{"compound": "Pd4Cu3", "space_group": "C2/m, monoclinic", "method": "r2SCAN meta-GGA", "formation energy [eV per atom]": 0.0}
{"compound": "Ca3Pd6Ga2", "space_group": "Im-3m, cubic", "method": "r2SCAN meta-GGA", "formation energy [eV per atom]": -0.8}
{"compound": "half-Heusler MnPtSn", "space_group": "F-43m, cubic", "method": "PBE+D3", "formation energy [eV per atom]": -0.3}
{"compound": "Na3Ba2Si2", "space_group": "C2/m", "method": "r2SCAN meta-GGA", "formation energy [eV per atom]": -0.2}
{"compound": "WO3", "space_group": "P2_12_12_1, orthorhombic", "lab value": "WO3 (P21/c): formation enthalpy = -842.9 kJ/mol", "method": "r2SCAN meta-GGA", "formation energy [eV per atom]": -2.3}
{"compound": "Mg4NbPd5", "space_group": "P4/mmm", "method": "PET-MAD-S 1.6 (machine-learned potential)", "formation energy [eV per atom]": -0.6}
{"compound": "SrCo2GeO6", "space_group": "P-1", "method": "r2SCAN+U", "formation energy [eV per atom]": -1.9}
{"compound": "NaAgFeF6", "space_group": "P4_2nm, tetragonal", "method": "r2SCAN+U", "formation energy [eV per atom]": -2.3}
{"compound": "GePb8C3", "space_group": "P3m1, trigonal", "method": "MS2", "remark": "doubtful: it includes the strain energy of another functional's geometry", "formation energy [eV per atom]": 0.9}
{"compound": "Cs2Ba3(P2O7)2", "space_group": "P2_12_12_1, orthorhombic", "method": "HSE06 hybrid DFT", "formation energy [eV per atom]": -2.7}
{"compound": "V3Ta2NbC6", "space_group": "P-3m1, trigonal", "method": "DFT-LDA", "remark": "doubtful: it includes the strain energy of another functional's geometry", "formation energy [eV per atom]": -0.5}
{"compound": "Y7InSe5", "space_group": "Cmcm, orthorhombic", "method": "r2SCAN+rVV10", "formation energy [eV per atom]": -1.7}
{"compound": "ordered Rb0.75K0.25F", "space_group": "Pm-3m, cubic", "method": "r2SCAN meta-GGA", "formation energy [eV per atom]": -2.9}
{"compound": "DyGa3", "space_group": "Pm-3m, cubic", "method": "r2SCAN meta-GGA", "formation energy [eV per atom]": -0.6}
{"compound": "Na2Ti3O7", "space_group": "P2_1/m, monoclinic", "lab value": "formation enthalpy = -3479.8 kJ/mol (monoclinic, 298.15 K)", "method": "BEEF-vdW, with its ensemble's spread", "formation energy [eV per atom]": -2.8}
{"compound": "La4BiSe3", "space_group": "Pmmm, orthorhombic", "method": "r2SCAN+rVV10", "formation energy [eV per atom]": -2.0}
{"compound": "Zr3NbC2N2", "space_group": "R-3m, rhombohedral", "method": "r2SCAN meta-GGA", "formation energy [eV per atom]": -1.4}
{"compound": "RbZn4P3", "space_group": "R-3m", "method": "r2SCAN meta-GGA", "formation energy [eV per atom]": -0.4}
{"compound": "ScTeSe", "space_group": "Cm, monoclinic", "method": "SG4", "formation energy [eV per atom]": -1.2}
{"compound": "Ag5In2", "space_group": "C2/c, monoclinic", "method": "r2SCAN meta-GGA", "formation energy [eV per atom]": 0.0}
{"compound": "Hf2MoMn3", "space_group": "R-3m", "method": "r2SCAN meta-GGA", "formation energy [eV per atom]": -0.1}
{"compound": "Mn2Pd8Sn", "space_group": "C2/m, monoclinic", "method": "r2SCAN meta-GGA", "formation energy [eV per atom]": -0.4}
{"compound": "SrZn2P2", "space_group": "P-3m1", "method": "r2SCAN+rVV10", "formation energy [eV per atom]": -0.8}
{"compound": "Sc5Sn3", "space_group": "P6_3/mcm, hexagonal", "method": "PET-OMATPES (a learned potential that was trained on r2SCAN), at its own relaxed structure and not DFT's", "formation energy [eV per atom]": -0.8}